Simulation summary

Crystal; Symmetry; Case; Functional; Remark; Result; lab value
NiMg4Y; Pmma; -; r2SCAN meta-GGA; -; "hull distance 18 meV/atom; cohesive energy per atom 2.73 eV/atom; DOS at the Fermi level 0.50 per eV per atom; bare electronic specific heat coefficient γ 7.08 mJ/(mol K²); density 3.16 g/cm³"; -
amorphous Si68Al18Ca14 oxynitride with 25% N; -; -; r2SCAN+rVV10; a learned potential made the glass; "phonon contribution to the entropy at 300 K 1.64 k_B per atom; zero-point vibrational energy 99.0 meV/atom"; -
Ti5ZnGa4; P4/mmm; -; r2SCAN meta-GGA; -; "hull distance 15 meV/atom; cohesive energy per atom 4.10 eV/atom; DOS at the Fermi level 0.51 per eV per atom; bare electronic specific heat coefficient γ 12.1 mJ/(mol K²); density 6.27 g/cm³"; -
Ga3Y2Ge2; C2/m; -; r2SCAN meta-GGA; -; "hull distance 65 meV/atom; cohesive energy per atom 4.09 eV/atom; DOS at the Fermi level 0.28 per eV per atom; bare electronic specific heat coefficient γ 4.55 mJ/(mol K²); density 6.31 g/cm³"; -
AlPd2Hf; P63/mmc; -; PBEsol+DMFT; -; Sommerfeld constant 6.212 mJ/(mol K²); -
CrV; Pm-3m; -; PET-OMAD-S (machine-learned potential); -; "directionally averaged linear coefficient of thermal expansion (CTE) at 300 K 8.919 ppm/K; mean Gruneisen parameter ⟨γ⟩ (300 K) 1.786; Cp(300 K) 45.56 J/(mol K); S at 298.15 K 50.20 J/(mol K)"; -
Pt2Rh9Fe; P4/mmm; -; r2SCAN meta-GGA; -; "hull distance 43 meV/atom; cohesive energy per atom 5.46 eV/atom; DOS at the Fermi level 1.24 per eV per atom; bare electronic specific heat coefficient γ 35.2 mJ/(mol K²); density 13.66 g/cm³; formation enthalpy with spin-orbit coupling -0.051 eV/atom"; -
HfH2S; R3m; -; r2SCAN meta-GGA; -; "vibrational entropy S_vib at T = 50 K 4.0 J/(mol K); vibrational entropy S_vib at T = 100 K 15.6 J/(mol K); vibrational entropy S_vib at T = 200 K 39.2 J/(mol K); vibrational entropy S_vib at T = 298 K 58.0 J/(mol K); vibrational entropy S_vib at T = 600 K 104.0 J/(mol K); vibrational entropy S_vib at T = 1000 K 146.8 J/(mol K)"; -
Ga2FeS5; Pmn21; -; PET-MAD, harmonic, at constant volume, on a structure that the potential relaxed and DFT didn't; -; harmonic heat capacity at 298 K by a learned potential 172.8 J/(mol K); -
Pt12Mg3Y; P4/mmm; -; r2SCAN meta-GGA; -; "hull distance 10 meV/atom; cohesive energy per atom 5.56 eV/atom; DOS at the Fermi level 0.90 per eV per atom; bare electronic specific heat coefficient γ 33.9 mJ/(mol K²); density 16.57 g/cm³; formation enthalpy with spin-orbit coupling -0.690 eV/atom"; -
NbP; Pnma; on the lattice of WP; PBEsol+DMFT; -; Sommerfeld constant 1.456 mJ/(mol K²); NbP (I41md): Sommerfeld coefficient = 0.15 mJ/(mol K²) (below 10 K, from the heat capacity, on a single crystal)
OsPTe; P21/c; element: Te; a learned potential, harmonic, on a structure that the potential relaxed and DFT didn't; -; "first phononic band gap edge ratio from a machine-learned interatomic potential (upper/lower, 1 when there is no gap) 1.32; zero-point vibrational energy (ZPVE) from a machine-learning interatomic potential 43.9 meV/atom; vibrational contribution to the entropy at T = 298 K (ML potential) 78.6 J/(mol K); MLIP-predicted mean tellurium phonon frequency 169 1/cm; one-dimensional root-mean-square displacement of tellurium at 298 K (MLIP) 0.054 angstrom"; -
Cd3Mg2S5; I-4m2; -; PET-OMAD-S (machine-learned potential); -; "lowest optical phonon frequency at Γ (imaginary shown as negative) 42.07 1/cm; directionally averaged linear coefficient of thermal expansion (CTE) at 300 K 3.509 ppm/K; mean Gruneisen parameter ⟨γ⟩ (300 K) 0.387; Cp(300 K) 227.5 J/(mol K); S at 298.15 K 332.6 J/(mol K)"; -
amorphous Si39Ge25S36; -; -; r2SCAN+rVV10; a learned potential made the glass; "phonon contribution to the entropy at 300 K 3.18 k_B per atom; zero-point vibrational energy 49.0 meV/atom"; -
gamma-PdCl2; P21/c; -; r2SCAN+rVV10; -; "CV,m at 50 K 21.0 J/(mol K); CV,m at 100 K 41.7 J/(mol K); CV,m at 200 K 61.8 J/(mol K); CV,m at 298 K 68.4 J/(mol K); CV,m at 600 K 73.2 J/(mol K); CV,m at 1000 K 74.1 J/(mol K)"; PdCl2 (phase not stated): heat capacity = 75.3 J/(mol K) (298.15 K)
TiIr3; R-3m; -; PBEsol+DMFT; -; Sommerfeld constant 6.816 mJ/(mol K²); -
79HfO2–15ZrO2–6BaO glass (mol%); -; -; r2SCAN+rVV10; a learned potential made the glass; "phonon contribution to the entropy at 300 K 2.50 k_B per atom; zero-point vibrational energy 66.2 meV/atom"; -
Bi6SeO12; R-3; -; r2SCAN meta-GGA; -; "vibrational entropy S_vib at T = 50 K 65 J/(mol K); vibrational entropy S_vib at T = 100 K 171 J/(mol K); vibrational entropy S_vib at T = 200 K 361 J/(mol K); vibrational entropy S_vib at T = 298 K 507 J/(mol K); vibrational entropy S_vib at T = 600 K 806 J/(mol K); vibrational entropy S_vib at T = 1000 K 1041 J/(mol K)"; -
VTi5C3; C2/m; -; r2SCAN meta-GGA; -; "hull distance 58 meV/atom; cohesive energy per atom 6.36 eV/atom; DOS at the Fermi level 0.57 per eV per atom; bare electronic specific heat coefficient γ 12.15 mJ/(mol K²); density 4.72 g/cm³"; -
MnMoVGe; F-43m; -; PBEsol+DMFT; not the ground state; Sommerfeld constant 21.072 mJ/(mol K²); -
BaGaBi; P3m1; -; DFT (PBEsol); -; "lowest optical phonon frequency at Γ (imaginary shown as negative) 89.19 1/cm; directionally averaged linear coefficient of thermal expansion (CTE) at 300 K 16.72 ppm/K; mean Gruneisen parameter ⟨γ⟩ (300 K) 1.426; Cp(300 K) 74.97 J/(mol K); S at 298.15 K 144.60 J/(mol K)"; -
Al10ZnO16; R3m; -; r2SCAN meta-GGA; -; "CV,m at 50 K 16 J/(mol K); CV,m at 100 K 92 J/(mol K); CV,m at 200 K 292 J/(mol K); CV,m at 298 K 432 J/(mol K); CV,m at 600 K 594 J/(mol K); CV,m at 1000 K 643 J/(mol K)"; -
Hf2US6; C2/m; -; r2SCAN+rVV10; -; "hull distance 66 meV/atom; cohesive energy per atom 5.94 eV/atom; DOS at the Fermi level 0.28 per eV per atom; bare electronic specific heat coefficient γ 5.85 mJ/(mol K²); density 5.99 g/cm³; formation enthalpy with spin-orbit coupling -1.739 eV/atom"; -
RuTaN; P4/nmm; -; PBEsol+DMFT; -; Sommerfeld constant 5.115 mJ/(mol K²); -
InRu2Y3; P4/mmm; +2% uniaxial strain along [100]; PBEsol+DMFT; -; Sommerfeld constant 7.902 mJ/(mol K²); -
Ga2CuMg; R3m; -; r2SCAN meta-GGA; -; "hull distance 64 meV/atom; cohesive energy per atom 2.94 eV/atom; DOS at the Fermi level 0.21 per eV per atom; bare electronic specific heat coefficient γ 2.00 mJ/(mol K²); density 5.56 g/cm³"; -
Ba2Sr; P-3m1; -; r2SCAN meta-GGA; -; "hull distance 3 meV/atom; cohesive energy per atom 1.97 eV/atom; DOS at the Fermi level 0.87 per eV per atom; bare electronic specific heat coefficient γ 6.18 mJ/(mol K²); density 3.19 g/cm³"; -
ZnHfGe; P4/nmm; -; r2SCAN meta-GGA; -; "hull distance 53 meV/atom; cohesive energy per atom 4.31 eV/atom; DOS at the Fermi level 0.40 per eV per atom; bare electronic specific heat coefficient γ 2.82 mJ/(mol K²); density 10.43 g/cm³; formation enthalpy with spin-orbit coupling -0.411 eV/atom"; -
SnGa2MgN4; I-42m; -; r2SCAN meta-GGA; -; "vibrational entropy S_vib at T = 50 K 6.4 J/(mol K); vibrational entropy S_vib at T = 100 K 28.8 J/(mol K); vibrational entropy S_vib at T = 200 K 83.2 J/(mol K); vibrational entropy S_vib at T = 298 K 132.8 J/(mol K); vibrational entropy S_vib at T = 600 K 248.8 J/(mol K); vibrational entropy S_vib at T = 1000 K 344.8 J/(mol K)"; -
Y4NiZn; F-43m; -; r2SCAN meta-GGA; -; "hull distance 18 meV/atom; cohesive energy per atom 4.02 eV/atom; DOS at the Fermi level 0.84 per eV per atom; bare electronic specific heat coefficient γ 11.94 mJ/(mol K²); density 5.38 g/cm³"; -
Cd2SeS; I-42d; -; r2SCAN+rVV10; -; "vibrational entropy S_vib at T = 50 K 30.4 J/(mol K); vibrational entropy S_vib at T = 100 K 67.6 J/(mol K); vibrational entropy S_vib at T = 200 K 122.4 J/(mol K); vibrational entropy S_vib at T = 298 K 158.8 J/(mol K); vibrational entropy S_vib at T = 600 K 226.4 J/(mol K); vibrational entropy S_vib at T = 1000 K 277.2 J/(mol K)"; -
Ga2PtSr; Cmcm; -; r2SCAN meta-GGA; -; "hull distance 0.0 meV/atom; cohesive energy per atom 4.12 eV/atom; DOS at the Fermi level 0.47 per eV per atom; bare electronic specific heat coefficient γ 4.44 mJ/(mol K²); density 8.02 g/cm³; formation enthalpy with spin-orbit coupling -0.823 eV/atom"; -